DFT results

Q: What does r2SCAN+rVV10 give for ZnSiBi2 (I-42d)?
A: The shear modulus is 25 GPa and the tensile modulus is 64 GPa.

Q: What does HSE06 give for LaSm3O4Te2 (P4mm) (remark: 4f levels left out)?
A: The computed Eg^dir is 2.81 eV.

Task: estimate the r2SCAN result for CoNiAl2 (P4/mmm).
Answer: unscreened Drude plasma frequency ħω_p 6.12 eV, lowest of the three principal unscreened plasma energies 5.57 eV, solar absorptance at zero transmittance 44 %, luminous transmittance of a 10 nm thick film 43 % and average interband contribution to Im(ε) in the 800–2500 nm range 11

Task: estimate the B1WC result for O substituting for N (site 7 of 7) in Ga3AlB3N7 (R3m) (14.3% O) (remark: doubtful).
Answer: computed widest band gap in the vicinity of the Fermi level 0.706 eV

Task: estimate the LAK result for beta-NaFeO2 (remark: in its own antiferromagnetic order).
Answer: magnetic moment per atom 0.0 μB per atom
In the lab, NaFeO2 (R-3m) shows a saturation moment per atom of 1.25 μB (in a saturating field, pulsed-field magnetization to 25 T).

Task: estimate the r2SCAN result for ScZrSi (P-62m).
Answer: atomic volume 20 Å³/atom

Task: estimate the r2SCAN result for BaGeV2O8 (P-3).
Answer: ⟨V_Bader⟩(Ba) 24.1 Å^3, ⟨V_Bader⟩(Ge) 5.8 Å^3, ⟨V_Bader⟩(V) 7.6 Å^3 and ⟨V_Bader⟩(O) 15.7 Å^3

Task: estimate the r2SCAN+rVV10 with HSE06 band edges result for Al on Y's site in Sr2YAlTe5 (Cmc21).
Answer: zero-phonon line energy E_ZPL for capture of a hole by the defect with charge -1 1.58 eV, lattice reorganization energy λ (h⁺ capture, initial q = -1) 0.29 eV, average phonon energy for hole capture in charge state -1 16 meV, lower-bound Huang-Rhys factor for capture of a hole by the defect with charge -1 17.8, classical NMP hole-capture barrier (initial charge state -1) 1.44 eV and emission peak energy for radiative hole capture in charge state -1 1.29 eV

Q: What does r2SCAN give for BaAg2SiF8 (P2/m)?
A: The hull distance is 95 meV atom⁻¹, the E_coh per atom is 4.48 eV/atom and the mass density is 4.97 g/cm^3.

Q: What does r2SCAN+U give for LaCo3O6 (C2/m)?
A: The La RMS displacement per axis at 0 K is 0.035 Å, the Co RMS displacement per axis at 0 K is 0.032 Å and the O RMS displacement per axis at 0 K is 0.049 Å.

Task: estimate the r2SCAN with HSE06 band edges result for a substitutional Se impurity at the Br site (Se_Br) in TbBi2O4Br (P4/mmm).
Answer: unpaired-electron count n_unp at a net charge of 0 1 and unpaired-electron count n_unp at a net charge of -1 0.00

Q: What does HSEsol give for HgCd2S3 (Cc)?
A: The computed Eg^dir is 1.42 eV, the computed electronic band gap Eg with SOC included is 1.41 eV, the mass density is 5.83 g/cm^3 and the formation energy ΔEcp relative to the most competing phases is 3 meV atom⁻¹.

Task: estimate the HSE06 result for SrAg2TeO6 (P21/c).
Answer: largest magnitude of the magnetisation integrated over one Ag-centred atomic sphere 0.43 μ_B and largest magnitude of the magnetisation integrated over one O-centred atomic sphere 0.16 μ_B

Q: What does PBEsol give for HfZr3Au2 (P4mm)?
A: The lowest zone-center optical phonon frequency (negative if imaginary) is 58.76 cm^-1.

Q: What does r2SCAN+rVV10 give for RbAg2Zn2Br7 (R32)?
A: The nearest-neighbour bond length d(Zn–Br) is 2.40 Å, the nearest-neighbour bond length d(Ag–Br) is 2.60 Å and the nearest-neighbour bond length d(Rb–Br) is 3.38 Å.

Task: estimate the r2SCAN result for CaMgF4 (Cmc21).
Answer: unsigned quadrupole coupling constant (QCC) of Mg 2.75 MHz and max. NQR freq. (Mg) 0.779 MHz